Calculated properties

| Formula | Symmetry | Case | Functional | Remark | Result | experiment |
|---|---|---|---|---|---|---|
| Ti3Ir2Ga3 | P-62m | - | DFT-LDA | - | formation energy -0.7 eV per atom | - |
| tetragonal Sn3Ni12W | P4/mmm, #123 | - | r²SCAN | - | states at Fermi level with spin-orbit coupling 0.64 per eV per atom | - |
| monoclinic PuNiNa2O6 | P21/c, #14 | - | HSE | - | sizes of the largest moments within atomic spheres (Pu) 1.36 μB; sizes of the largest moments within atomic spheres (Ni) 0.94 μB; sizes of the largest moments within atomic spheres (O) 0.12 μB | - |
| orthorhombic Pa2FeGeO8 | Cmmm, #65 | - | r²SCAN+U shifted to the HSE06 gap | - | refractive index at long wavelengths 2.13; electronic permittivity 4.52; refractive index at 589 nm 2.19; birefringence at long wavelengths 0.141; birefringence at 589 nm 0.154; Abbe number 24 | - |
| rhombohedral Ti3NbV2P6O24 | R3, #146 | - | HSE | - | theoretical band gap 1.3 eV | - |
| tetragonal AlTaZr2 | P4/mmm, #123 | - | r²SCAN | - | permittivity at 633 nm (ε1) 4.2; permittivity at 633 nm (ε2) 19 | - |
| NdTaO4 | P2/c | - | r²SCAN | - | mean Bader charge (Nd) 2.28 e; mean Bader charge (Ta) 2.96 e; mean Bader charge (O) -1.31 e | - |
| Ni2In-type strontium difluoride | P63/mmc, #194 | under 12 GPa pressure | HSE | - | volume 13 Å³ per atom | SrF2 (Fm-3m) at ambient pressure: volume = 16.26 Å³/atom (diffraction) |
| triclinic TlGeBrF6 | P1, #1 | - | r²SCAN shifted to the HSE06 gap | - | refractive index at long wavelengths 1.85; electronic permittivity 3.43; refractive index at 589 nm 1.99; birefringence at long wavelengths 0.481; birefringence at 589 nm 0.636; onset of direct absorption at 1 per μm 2.39 eV | - |
| trigonal InSc3CN | P-3m1, #164 | - | r²SCAN | - | magnetisation 0.030 T; spin polarisation at Fermi level -31 % | - |
| 2H-gallium(III) antimonide | - | V_Ga defect, at the allowed chemical potentials that minimize its formation energy | r²SCAN+rVV10 with HSE06 band edges | - | formation energy with Fermi level at valence band top (charge +1) 2.59 eV; formation energy with Fermi level at valence band top (charge 0) 2.07 eV; formation energy with Fermi level at valence band top (charge -1) 2.10 eV; formation energy with Fermi level at valence band top (charge -2) 2.21 eV; formation energy with Fermi level at valence band top (charge -3) 2.58 eV | - |
| monoclinic AlSr2GeP | P21/m, #11 | Mg_Al defect | HSE | - | transition level above valence band (0/-1) 0.00 eV; transition level below conduction band (0/-1) 0.68 eV | - |
| monoclinic LiHTe | P21/m, #11 | - | r²SCAN | doubtful: it relaxed to a cell whose proportions differ from the given one's by over 8% | volume 21 Å³ per atom | - |
| Pt2Si | P-62m | - | r²SCAN | - | electrons per atom (filled shells, Pt 5d) 9.0; band centre from the Fermi level (filled shells, Pt 5d) -3.91 eV; electrons per atom (filled shells, Si 3p) 2.8; band centre from the Fermi level (filled shells, Si 3p) -5.29 eV | - |
| orthorhombic InCoMg2 | Cmcm, #63 | - | r²SCAN | metallic, and in good metals electrons carry most of the heat | bulk over shear modulus 1.68; longitudinal sound speed 4.56 km/s; transverse sound speed 2.63 km/s; mean sound speed 2.92 km/s; Debye temperature 325 K; minimum lattice thermal conductivity 0.76 W/(m K) | - |
| tetragonal CoRb2F4 | I4/mmm, #139 | spin-paired calculation | DFT-LDA | doubtful: it includes the strain energy of another functional's geometry | energy relative to the ferromagnetic start 318.2 meV per Co atom | - |
| monoclinic Sn2YTl3Se6 | C2/m, #12 | - | r²SCAN+rVV10 | - | interband ε2 (0.5 eV) 8.7; interband ε2 (0.75 eV) 2.7; interband ε2 (1 eV) 2.6; interband ε2 (1.25 eV) 5.0; interband ε2 (1.5 eV) 4.9; interband ε2 (2 eV) 7.6 | - |
| hexagonal GaRuU | P-62m, #189 | - | r²SCAN | - | mean Bader basin volume (U) 20.2 Å³; mean Bader basin volume (Ru) 19.8 Å³; mean Bader basin volume (Ga) 15.0 Å³ | - |
| Sr2MnSi2O7 | P-421m | - | r²SCAN | - | formation energy -3.1 eV per atom | - |
| tetragonal V2MnK2O7 | P-421m, #113 | - | r²SCAN+U | - | vibrational free energy (50 K) 64 meV/atom; vibrational free energy (100 K) 61 meV/atom; vibrational free energy (200 K) 47 meV/atom; vibrational free energy (298 K) 25 meV/atom; vibrational free energy (600 K) -79 meV/atom; vibrational free energy (1000 K) -272 meV/atom | - |
| rhombohedral Ba2NBr | R-3m, #166 | - | r²SCAN+rVV10 | - | bulk modulus 45 GPa | - |
| monoclinic InYS3 | P21/m, #11 | negative charge carriers (e⁻) | r²SCAN + SOC | - | Seebeck coefficient at 600 K (doping 1e+18 per cm³) -570 μV/K; Seebeck coefficient at 600 K (doping 1e+19 per cm³) -372 μV/K; Seebeck coefficient at 600 K (doping 1e+20 per cm³) -184 μV/K; Seebeck coefficient at 600 K (doping 1e+21 per cm³) -64 μV/K | - |
| CuAlO2(10-10) [P63/mmc] covered by GeSb2Te4(0001) [R-3m] | - | - | r²SCAN+rVV10 | - | work of separation 0.39 J/m²; shortest distance across 2.78 Å; interface dipole -0.03 eV | - |
| C14H10N4 | P-1 | - | r²SCAN+rVV10 | - | volume 9 Å³ per atom | volume = 9.92 Å³/atom (296 K, diffraction) |